MoO₂(OH)₂·H₂O (Pc, monoclinic) / r2SCAN+rVV10 / energy above the hull (EAH): 50 meV atom⁻¹ / cohesive energy per atom: 4.39 eV atom⁻¹ / density ρ: 3.03 g/cm³; vs expt.: H2MoO4(H2O) (P21/c): density = 3.124 g/cm³ (288 K)
NaInGaI3 (P21/m) / r2SCAN+rVV10 / energy above the hull (EAH): 67 meV atom⁻¹ / cohesive energy per atom: 2.60 eV atom⁻¹ / density ρ: 4.55 g/cm³ / ΔE_f with SOC: -0.722 eV atom⁻¹
Ba4Sb2O9 (P63/m) / DFT-r2SCAN / energy above the hull (EAH): 0.0 meV atom⁻¹ / cohesive energy per atom: 5.07 eV atom⁻¹ / density ρ: 5.86 g/cm³ / ΔE_f with SOC: -2.480 eV atom⁻¹
Cu2ZnSnS4 (P-42m) / DFT-r2SCAN / energy above the hull (EAH): 6 meV atom⁻¹ / cohesive energy per atom: 3.61 eV atom⁻¹ / density ρ: 4.60 g/cm³ / ΔE_f with SOC: -0.569 eV atom⁻¹; vs expt.: Cu2ZnSnS4 (I-4): formation enthalpy = -468 kJ/mol (at 298 K, by reaction calorimetry from simple sulphides); Cu2ZnSnS4 (tetragonal): density = 4.49 g/cm³ (directly measured)
Tl₂BaThBr₈ (Pmmm, orthorhombic) / r2SCAN+rVV10 / energy above the hull (EAH): 70 meV atom⁻¹ / cohesive energy per atom: 3.82 eV atom⁻¹ / density ρ: 5.55 g/cm³ / ΔE_f with SOC: -1.697 eV atom⁻¹
(NH4)2Co[B6O7(OH)6]2·4H2O (P-1) / r2SCAN+U+rVV10 / energy above the hull (EAH): 0.0 meV atom⁻¹ / density ρ: 2.04 g/cm³
Pt₂SnSe₆ (C2/m, monoclinic) / r2SCAN+rVV10 / energy above the hull (EAH): 1 meV atom⁻¹ / cohesive energy per atom: 4.01 eV atom⁻¹ / density ρ: 7.73 g/cm³ / ΔE_f with SOC: -0.455 eV atom⁻¹
Li₃Mn(HPO₄)(PO₄) (P2₁, monoclinic) / r2SCAN+U / energy above the hull (EAH): 34 meV atom⁻¹ / density ρ: 2.92 g/cm³
C₃₂H₃₀N₆O₆V₂ (P-1, triclinic) / r2SCAN+rVV10 / energy above the hull (EAH): 196 meV atom⁻¹ / cohesive energy per atom: 5.16 eV atom⁻¹ / density ρ: 1.62 g/cm³
TlAgOsCl₆ (C2, monoclinic) / r2SCAN+rVV10 / energy above the hull (EAH): 69 meV atom⁻¹ / cohesive energy per atom: 3.22 eV atom⁻¹ / density ρ: 4.90 g/cm³ / ΔE_f with SOC: -0.761 eV atom⁻¹
BaAmF₅ (C2/c, monoclinic) / DFT-r2SCAN (remark: One compound that might be among its lowest competing phases, Ba4Am3F17 (structure by analogy, space group P1, with 48 atoms in its primitive cell), went uncalculated, so the energy above the hull may be too low) / energy above the hull (EAH): 0.0 meV atom⁻¹
Cs₃InBr₆ (P4₂/m, tetragonal) / r2SCAN+rVV10 / energy above the hull (EAH): 0.0 meV atom⁻¹ / cohesive energy per atom: 3.09 eV atom⁻¹ / density ρ: 4.52 g/cm³
Na₃Np₃ZrS₈ (R-3m, rhombohedral) / DFT-r2SCAN / energy above the hull (EAH): 13 meV atom⁻¹ / cohesive energy per atom: 4.96 eV atom⁻¹ / density ρ: 5.03 g/cm³ / ΔE_f with SOC: -1.847 eV atom⁻¹
Ba3SrPa2O9 (C2) / DFT-r2SCAN / energy above the hull (EAH): 0.0 meV atom⁻¹ / cohesive energy per atom: 6.59 eV atom⁻¹ / density ρ: 6.95 g/cm³ / ΔE_f with SOC: -3.527 eV atom⁻¹
RbAgNiF₆ (P312, trigonal) / r2SCAN+U / energy above the hull (EAH): 71 meV atom⁻¹ / density ρ: 3.88 g/cm³
TiWO4 (Cmmm) / r2SCAN+U / energy above the hull (EAH): 19 meV atom⁻¹ / density ρ: 7.41 g/cm³